Simulation summary

LuRh$_2$(111) (Fd-3m)/La$_2$SiO$_5$(010) (P2$_1$/c) interface
functional: r²SCAN+rVV10 with HSE06 band edges
remark: this method failed a lab check: a barrier's change between two metals on one substrate
φ$_{Bn}$: 1.74 eV
φ$_{Bp}$: 4.51 eV

GeAsSe (Pnna), vacancy on the Ge sublattice, 4c position, (x, y, z) = (0.25, 0, 0.23), growth chemical potentials minimizing the defect's E$_{form}$
functional: r²SCAN+rVV10 with HSE06 band edges
remark: further charges may be stable
formation energy at the VBM for charge state +2: 1.78 eV
formation energy at the VBM for charge state +1: 1.54 eV
formation energy at the VBM for charge state 0: 2.17 eV
formation energy at the VBM for charge state -1: 3.01 eV
formation energy at the VBM for charge state -2: 4.63 eV

SrTi$_{0.25}$Zr$_{0.75}$O$_3$/PbHfO$_3$, strained to LaInO$_3$ (001)
functional: a dielectric-dependent hybrid with spin–orbit coupling
remark: this method failed a lab check: barrier for electrons
conduction band offset ΔE$_c$ (positive if lower in SrTi0.25Zr0.75O3): -0.371 eV

Y$_4$PdS$_3$ (Cmmm)
functional: r2SCAN
cell volume per atom: 22.0 A^3/atom

LaCrSi$_2$ (Cmcm)
functional: r²SCAN with spin–orbit coupling
m$_{orb}$(La) for M ∥ b: 0.000 μ_B

Rb$_2$Ca$_2$BiAs (P4mm)
functional: r²SCAN+rVV10
nearest-neighbour Ca–As distance: 2.98 Å
nearest-neighbour Ca–Bi distance: 3.18 Å
nearest-neighbour Rb–Bi distance: 3.60 Å
nearest-neighbour Rb–As distance: 3.65 Å

PdCoO$_2$ delafossite
functional: r2SCAN
resistivity ρ at 300 K: 4.8 μΩ cm
experiment: resistivity = 3.05 μΩ cm (in the basal plane, 295 K, ion-beam-patterned bars)

Ca2CoO3 (Immm)
functional: CHGNet 0.3.0 (machine-learned potential)
remark: without LO-TO splitting
maximum zone-center phonon frequency (no LO-TO splitting): 535 cm⁻¹

Ti$_4$GaSn (P-6m2)
functional: PBEsol
net magnetic moment μ: 0.00 μB per atom

Au8Sn2Ge (C2/m)
functional: r2SCAN
Au 5d partial density of states at the Fermi level per eV per Au atom: 0.092
Sn 5s partial density of states at the Fermi level per eV per Sn atom: 0.10
Sn 5p partial density of states at the Fermi level per eV per Sn atom: 0.48
Ge 4s partial density of states at the Fermi level per eV per Ge atom: 0.080
Ge 4p partial density of states at the Fermi level per eV per Ge atom: 0.44

Ni(111) on Ca-ended CaTiO3(010) (orthorhombic perovskite structure)
functional: r²SCAN+rVV10
interfacial distance: 2.18 Å

Na$_2$Cu$_2$TiTe$_4$ (C2/m)
functional: r²SCAN+rVV10
plasma frequency ω$_p$: 0.92 eV
root mean square (RMS) electron velocity on the Fermi surface: 2.53 ×10⁵ m/s
resistivity–mean free path product (ρλ): 157 ×10⁻¹⁶ Ω m²
minimum plasma energy ħω_p: 0.54 eV
highest plasma frequency ω$_p$ in any direction: 1.21 eV
ρ$_{0λ}$ along the best axis: 99.4 ×10⁻¹⁶ Ω m²